Li2BeF4 (space group R-3) | G0W0 with the Bethe-Salpeter equation (from r2SCAN) | calculated optical gap E_opt from G_0W_0 plus the Bethe-Salpeter equation: 11.34 eV | lowest G₀W₀-BSE excitation energy at Q = 0: 11.35 eV | calculated electron–hole binding energy counted in the optical gap E_opt: 1.94 eV
orthorhombic InBr (space group Cmcm) | G0W0 with the Wannier-Mott model (from r2SCAN) (remark: with the Wannier-Mott model standing in for that equation, estimated for the indirect exciton, with the direct one at 2.21 eV) | calculated optical gap E_opt from G_0W_0 plus the Bethe-Salpeter equation: 1.79 eV [measured: band gap 2.13 eV (an indirect exciton gap, at 2 K, by wavelength-modulated absorption, on a single crystal)]
tetragonal RbCl3 (space group I4/mcm) | G0W0 with the Bethe-Salpeter equation (from r2SCAN) | calculated optical gap E_opt from G_0W_0 plus the Bethe-Salpeter equation: 3.04 eV | lowest G₀W₀-BSE excitation energy at Q = 0: 3.04 eV | calculated electron–hole binding energy counted in the optical gap E_opt: 2.05 eV